monoclinic germanium phosphide, on the r2SCAN+rVV10 structure | DD-r2SCANH with spin-orbit coupling | calculated E_g: 1.11 eV; vs measured: band gap = 0.9 eV